Calculated properties

Calculations on Fe5B2P in I4/mcm with GGA-PBEsol yield an electron-phonon mass enhancement parameter λ of minority-spin carriers of 0.84 and a transport e-ph coupling strength of minority-spin electrons of 0.84. With r²SCAN, we obtain for TiCu2P in I41/amd a total e–ph coupling constant of 0.46, a relative contribution of the three lowest phonon branches to λ of 13 %, a critical temperature for superconductivity of 0.92 K, an anisotropic superconducting transition temperature of 2.6 K, a McMillan Tc of 1.1 K and a superconducting transition temperature from the Allen–Dynes formula of 1.1 K. Calculations on Y2Pd4P3 in I-4m2 with r²SCAN yield a total e–ph coupling constant of 0.54, a relative contribution of the three lowest phonon branches to λ of 48 %, a critical temperature for superconductivity of 0.95 K, an anisotropic superconducting transition temperature of 1.3 K, a McMillan Tc of 1.2 K and a superconducting transition temperature from the Allen–Dynes formula of 1.2 K. Calculations on Pd3Te2 in Cmcm with PBEsol + SOC yield a total e–ph coupling constant of 0.71, a relative contribution of the three lowest phonon branches to λ of 26 %, a critical temperature for superconductivity of 2.6 K, an anisotropic superconducting transition temperature of 2.8 K, a McMillan Tc of 2.9 K and a superconducting transition temperature from the Allen–Dynes formula of 3.0 K. With r²SCAN, we obtain for Nb5AlP2 in I4/mcm a total e–ph coupling constant of 0.50, a relative contribution of the three lowest phonon branches to λ of 7 %, a critical temperature for superconductivity of 1.7 K, an anisotropic superconducting transition temperature of 1.8 K, a McMillan Tc of 1.9 K and a superconducting transition temperature from the Allen–Dynes formula of 1.9 K. Calculations on SrZn11 in I41/amd with r²SCAN yield a total e–ph coupling constant of 0.25, a relative contribution of the three lowest phonon branches to λ of 8 %, a critical temperature for superconductivity of 0.00 K, an anisotropic superconducting transition temperature of 0.00 K, a γ (with electron-phonon mass enhancement) of 5.8 mJ/(K² mol of formula units) and an electronic density of states N(EF) for both spin directions of 0.16 per eV per atom. With GGA-PBEsol, we obtain for CrCoPt2 in P4/mmm an electron-phonon mass enhancement parameter λ of minority-spin carriers of 0.037 and a transport e-ph coupling strength of minority-spin electrons of 0.039. With r²SCAN, we obtain for YPdIn in P-62m a total e–ph coupling constant of 0.75, a relative contribution of the three lowest phonon branches to λ of 26 %, a critical temperature for superconductivity of 3.9 K, an anisotropic superconducting transition temperature of 4.1 K, a McMillan Tc of 4.2 K and a superconducting transition temperature from the Allen–Dynes formula of 4.4 K. Calculations on Fe7Co in Im-3m with GGA-PBEsol yield an electron-phonon mass enhancement parameter λ of minority-spin carriers of 0.25 and a transport e-ph coupling strength of minority-spin electrons of 0.25. With r²SCAN, we obtain for BaIr2B2 in I4/mmm a total e–ph coupling constant of 0.30, a relative contribution of the three lowest phonon branches to λ of 21 %, a critical temperature for superconductivity of 0.00 K, an anisotropic superconducting transition temperature of 0.12 K, a γ (with electron-phonon mass enhancement) of 3.4 mJ/(K² mol of formula units) and an electronic density of states N(EF) for both spin directions of 0.22 per eV per atom. Calculations on LuFe4B in P6/mmm with GGA-PBEsol yield an electron-phonon mass enhancement parameter λ of minority-spin carriers of 0.66 and a transport e-ph coupling strength of minority-spin electrons of 0.66. Calculations on Mg5Ga2 in Ibam with r²SCAN yield a total e–ph coupling constant of 0.40, a relative contribution of the three lowest phonon branches to λ of 18 %, a critical temperature for superconductivity of 0.26 K, an anisotropic superconducting transition temperature of 0.29 K, a McMillan Tc of 0.30 K and a superconducting transition temperature from the Allen–Dynes formula of 0.31 K. With PBEsol + SOC, we obtain for FeB-type HfSi in Pnma a total e–ph coupling constant of 0.13, a relative contribution of the three lowest phonon branches to λ of 16 %, a critical temperature for superconductivity of 0.00 K, an anisotropic superconducting transition temperature of 0.00 K, a γ (with electron-phonon mass enhancement) of 0.97 mJ/(K² mol of formula units) and an electronic density of states N(EF) for both spin directions of 0.18 per eV per atom. Calculations on BaPtAs2 in Cmcm with PBEsol + SOC yield a total e–ph coupling constant of 0.51, a relative contribution of the three lowest phonon branches to λ of 17 %, a critical temperature for superconductivity of 0.95 K, an anisotropic superconducting transition temperature of 1.1 K, a McMillan Tc of 1.1 K and a superconducting transition temperature from the Allen–Dynes formula of 1.1 K. With PBEsol + SOC, we obtain for MgZrBi in P4/nmm a total e–ph coupling constant of 0.10, a relative contribution of the three lowest phonon branches to λ of 20 %, a critical temperature for superconductivity of 0.00 K, an anisotropic superconducting transition temperature of 0.00 K, a γ (with electron-phonon mass enhancement) of 1.9 mJ/(K² mol of formula units) and an electronic density of states N(EF) for both spin directions of 0.24 per eV per atom. With PBEsol + SOC, we obtain for Ta6RhIr in Pm-3 a total e–ph coupling constant of 0.28, a relative contribution of the three lowest phonon branches to λ of 11 %, a critical temperature for superconductivity of 0.00 K, an anisotropic superconducting transition temperature of 0.00 K, a γ (with electron-phonon mass enhancement) of 9.8 mJ/(K² mol of formula units) and an electronic density of states N(EF) for both spin directions of 0.41 per eV per atom. Calculations on B1 LaS with r²SCAN yield a total e–ph coupling constant of 0.41, a relative contribution of the three lowest phonon branches to λ of 78 %, a critical temperature for superconductivity of 0.34 K, an anisotropic superconducting transition temperature of 0.38 K, a McMillan Tc of 0.38 K and a superconducting transition temperature from the Allen–Dynes formula of 0.39 K. As measured, it has a superconducting temperature of 0.87 K (NaCl type). Calculations on CaPd5Si2 in Immm with r²SCAN yield a total e–ph coupling constant of 0.33, a relative contribution of the three lowest phonon branches to λ of 37 %, a critical temperature for superconductivity of 0.00 K, an anisotropic superconducting transition temperature of 0.00 K, a γ (with electron-phonon mass enhancement) of 9.0 mJ/(K² mol of formula units) and an electronic density of states N(EF) for both spin directions of 0.36 per eV per atom. Calculations on γ-Nb4N3 in I4/mmm with r²SCAN yield a total e–ph coupling constant of 0.88, a relative contribution of the three lowest phonon branches to λ of 37 %, a critical temperature for superconductivity of 10 K, an anisotropic superconducting transition temperature of 15 K, a McMillan Tc of 11 K and a superconducting transition temperature from the Allen–Dynes formula of 12 K. In experiments on Nb4N3 (tetragonal, I4/mmm), the superconducting temperature is 7.2 K. With GGA-PBEsol, we obtain for L12 CoPt3 an electron-phonon mass enhancement parameter λ of minority-spin carriers of 0.40 and a transport e-ph coupling strength of minority-spin electrons of 0.47. With r²SCAN, we obtain for Mo2GaC MAX phase in P63/mmc a total e–ph coupling constant of 0.86, a relative contribution of the three lowest phonon branches to λ of 24 %, a critical temperature for superconductivity of 9.8 K, an anisotropic superconducting transition temperature of 11 K, a McMillan Tc of 11 K and a superconducting transition temperature from the Allen–Dynes formula of 11 K. In experiments on it, the superconducting temperature is 4 K (roughly). Calculations on antiperovskite Ni3CdN with r²SCAN yield a total e–ph coupling constant of 0.76, a relative contribution of the three lowest phonon branches to λ of 51 %, a critical temperature for superconductivity of 5.4 K, an anisotropic superconducting transition temperature of 6.9 K, a McMillan Tc of 5.9 K and a superconducting transition temperature from the Allen–Dynes formula of 6.2 K. With PBEsol + SOC, we obtain for CsCl-type MgAu a total e–ph coupling constant of 0.43, a relative contribution of the three lowest phonon branches to λ of 87 %, a critical temperature for superconductivity of 0.21 K, an anisotropic superconducting transition temperature of 0.35 K, a McMillan Tc of 0.24 K and a superconducting transition temperature from the Allen–Dynes formula of 0.25 K. With r²SCAN, we obtain for ScNi6P4 in P-6m2 a total e–ph coupling constant of 0.32, a relative contribution of the three lowest phonon branches to λ of 24 %, a critical temperature for superconductivity of 0.00 K, an anisotropic superconducting transition temperature of 0.00 K, a γ (with electron-phonon mass enhancement) of 12 mJ/(K² mol of formula units) and an electronic density of states N(EF) for both spin directions of 0.36 per eV per atom.